Q: What does r²SCAN give for NaSiBO4 (P63)?
A: The Fröhlich α (electrons) is 2.42, the polaron binding energy E_pol (electron) is 203 meV, the e⁻ polaron eff. mass is 0.85 m₀, the Fröhlich polaron coupling constant for holes is 5.67 and the mean energy of the longitudinal polar phonons is 81 meV.

Q: What does HSE give for O vacancy in Sr2CaWO6 (P21/c) (site 4e at 0.27 0.73 0.45) (remark: further charges may be stable)?
A: The (2+/1+) defect level above the top of the valence band is 3.66 eV, the (2+/1+) defect level below the bottom of the conduction band is 0.97 eV and the (1+/0) defect level above the top of the valence band is 4.19 eV.

Q: What does r²SCAN give for ε-Fe₂N?
A: The a-axis length is 4.951 Å and the c is 4.432 Å.
When Fe2N (P-31m) is measured, a = 4.787, c = 4.42 Å (diffraction).

Q: What does r²SCAN give for orthorhombic In₃Au₂AgY₂Ca (Amm2)?
A: The N(EF) with SOC is 0.43 per eV per atom.

Q: What does Meep, on r2SCAN give for cubic Ag₃Ge₅P₆ (I4̄3m) (gap: own, wavelength: 365, period: 100, width: 30, height: 150)?
A: The wire-grid polarizer extinction ratio at 365 nm is 56.9 dB and the transmission of the wire grid at 365 nm is 59 %.

Task: estimate the HSE06+BSE result for tetragonal C₂HgN₂ (I4̄2d).
Answer: electron–hole binding energy of the lowest direct excitonic state 1.583 eV, lowest bright exciton energy 5.124 eV and n at 589 nm including e–h interaction 1.738
In the lab, C2HgN2 (I-42d) shows a refractive index of 1.645 (tetragonal, at 589 nm, single value for anisotropic crystal).

Task: estimate the r2SCAN+rVV10 result for defect chalcopyrite In₂HgTe₄.
Answer: average electron effective mass 0.11 m₀

Q: What does r²SCAN give for orthorhombic Pa₂ScNiS₅ (Cmc2₁)?
A: The product of resistivity and electron mean free path along the least favourable axis is 230 ×10⁻¹⁶ Ω m² and the spin polarisation of the current is 0.0 %.

Q: What does HSE give for rhombohedral AcCe₃La₄N₈ (R3̄m)?
A: The size of the largest magnetic moment inside any cerium atomic sphere is 0.82 μ_B.

Task: estimate the r²SCAN result for tetragonal Y₂Ba₃O₅F₂ (I4/mmm).
Answer: magnetic moment 0.0 μB per atom

Task: estimate the r²SCAN result for cubic Pd₃YS₄ (Pm3̄n).
Answer: density 6.00 g/cm³, energy above the lowest-energy combination of other phases 4 meV/atom, cohesive energy Ec 4.58 eV atom⁻¹ and total DOS at the Fermi energy 0.42 per eV per atom

Q: What does r²SCAN give for tetragonal MgSrAsF (P4/nmm)?
A: The maximum polar LO phonon wavenumber is 351 cm^-1.

Task: estimate the r²SCAN result for trigonal AlGaPt₄La₂ (P3̄m1).
Answer: principal EFG component Vzz at the La site -10.7 ×10²¹ V/m², EFG asymmetry (La) 0.00, abs(CQ) for La 53.3 MHz, highest zero-field quadrupole resonance frequency of the La nuclei 11.4 MHz, principal EFG component Vzz at the Ga site 8.54 ×10²¹ V/m² and EFG asymmetry (Ga) 0.00

Task: estimate the r²SCAN result for hexagonal NbNaO₂ (P6₃/mmc) (T = 300 K).
Answer: cutoff frequency for 50% of the phonon heat transport in 100 nm grains 173 cm^-1 and cutoff frequency for 90% of the phonon heat transport in 100 nm grains 295 cm^-1

Task: estimate the r²SCAN result for trigonal AgFrGeF₆ (P312).
Answer: convex hull distance ΔE_hull 23 meV/atom, density 4.60 g/cm³ and E_form (SOC) -2.491 eV atom⁻¹

Task: estimate the B3LYP result for CuSiO3·H2O (R-3).
Answer: bulk modulus 96 GPa

Task: estimate the r2SCAN+U shifted to the HSE06 gap result for monoclinic Mn₄Sr₇O₁₂ (P2₁/c).
Answer: energy at which direct absorption first reaches 1 per micrometre 3.09 eV, theoretical absorption threshold measured from the band-gap energy 0.28 eV, energy at which direct absorption first reaches 10 per micrometre 3.36 eV, direct absorption coefficient at 589 nm 0.00 per μm and ideal solar cell efficiency η (thickness L = 0.5 μm, direct absorption) 3.8 %

Task: estimate the r2SCAN+rVV10 result for β-AgIO₃.
Answer: bulk modulus 44 GPa

Task: estimate the HSE06 on a learned potential's paths result for Y vacancy diffusion in monoclinic YSb₃O₉ (P2₁/m) (ion charge: 3, path: the easiest).
Answer: migration barrier Em 3.78 eV

Q: What does r²SCAN give for tetragonal GaRuNiNb (I4̄m2) (remark: metallic, and in good metals electrons carry most of the heat)?
A: The ratio of bulk to shear moduli (K/G) is 3.38, the longitudinal wave speed cL is 5.66 km s⁻¹, the transverse speed of sound is 2.60 km s⁻¹, the average sound velocity is 2.93 km s⁻¹, the Debye temperature θD is 363 K and the minimum lattice thermal conductivity κ_min is 1.0 W/(m K).

Task: estimate the r2SCAN+rVV10 result for monoclinic C₁₀H₁₀F₆N₂O₄ (P2₁/c).
Answer: conduction-band effective mass along a 3.0 m₀, electron mass parallel to the b-axis 13 m₀ and effective electron mass along c* 18 m₀

Q: What does r²SCAN give for tetragonal Cu₃RhMg₄ (P4/mmm)?
A: The electronic density of states at the Fermi level N(EF) is 0.42 per eV per atom.

Q: What does r2SCAN+rVV10 give for monoclinic FeSbSe (P2₁/c)?
A: The density is 7.99 g/cm³, the energy above the lowest-energy combination of other phases is 81 meV/atom and the cohesive energy Ec is 3.65 eV atom⁻¹.
Experiment gives it a density of 7.65 g/cm³ (arsenopyrite type, 298 K, X-ray density).

Q: What does r²SCAN give for orthorhombic HgCs₂ClBr₃ (Immm) (remark: without LO-TO splitting)?
A: The top zone-centre optical mode is 178 cm^-1.